DFT results

- rhombohedral NpHO (R-3m): r2SCAN electrons per atom (filled shells, Np 6d) 1.5, band centre from the valence band top (filled shells, Np 6d) -4.81 eV, electrons per atom (filled shells, Np 5f) 4.1, band centre from the valence band top (filled shells, Np 5f) -0.48 eV, electrons per atom (filled shells, O 2p) 4.7, band centre from the valence band top (filled shells, O 2p) -5.08 eV
- monoclinic Ca2MnSbO6 (P2_1/m), for T = 300 K: r2SCAN+U frequency below which heat is carried (50%) 74 cm-1, frequency below which heat is carried (90%) 269 cm-1
- cubic KYbBr3 (Pm-3m): r2SCAN+SOC electron effective mass 0.38 electron masses
- rhombohedral GdRbO2 (R-3m): PBEsol density 5.718 g/cm³, mean distance to the nearest neighbour 2.384 Å, lattice constant a 3.552 Å, lattice constant c 21.90 Å, mean distance from the Rb site to its 2 nearest neighbours 2.541 Å; vs experiment: a = 3.548, c = 19.58 Å (diffraction)
- hexagonal Zr6Bi2P (P-62m): r2SCAN bulk modulus 113 GPa
- triclinic ordered Hf0.75Ti0.25O2 (P-1), Cl at the O position (Cl_O), 2i site, fractional coordinates 0.43, 0.66, 0.92, growth regime where this defect forms most readily: r2SCAN with HSE06 band edges (remark: further charges may be stable) formation energy with Fermi level at valence band top (charge +1) -0.90 eV, formation energy with Fermi level at valence band top (charge 0) 2.78 eV
- tetragonal La2Pd4Sb3P (P-4m2): r2SCAN interband ε2 (3 eV) 11, interband ε2 (5 eV) 7.5
- monoclinic Sr2AgZn2 (C2/m): r2SCAN bulk modulus 31 GPa
- skutterudite CoAs3 (Im-3): r2SCAN bulk modulus 126 GPa; vs experiment: bulk modulus 101 GPa (skutterudite)
- LaMgB5O10 (P21/c): r2SCAN static dielectric constant 9
- monoclinic Ag3In(AsO4)2 (C2/m): r2SCAN+SOC (remark: The undoped crystal's own electrons and holes change the coefficient by 10 μV/K or more up to 10¹⁸ per cm³ at 600 K and up to 10¹⁹ at 900 K, and the second set's often at heavier doping and lower temperature too. Those values, of which some even have their sign reversed, hang on the gap, and on giving electrons and holes the same relaxation time. r2SCAN usually makes a gap too narrow. HSE06 gives these bands a gap of 2.00 eV) undoped Seebeck coefficient (600 K) -615 μV/K, undoped Seebeck coefficient (900 K) -426 μV/K
- trigonal KAgNiCl6 (P312): r2SCAN+U+rVV10 nearest neighbours (Ni–Cl) 2.40 Å, nearest neighbours (Ag–Cl) 2.50 Å, nearest neighbours (K–Cl) 3.07 Å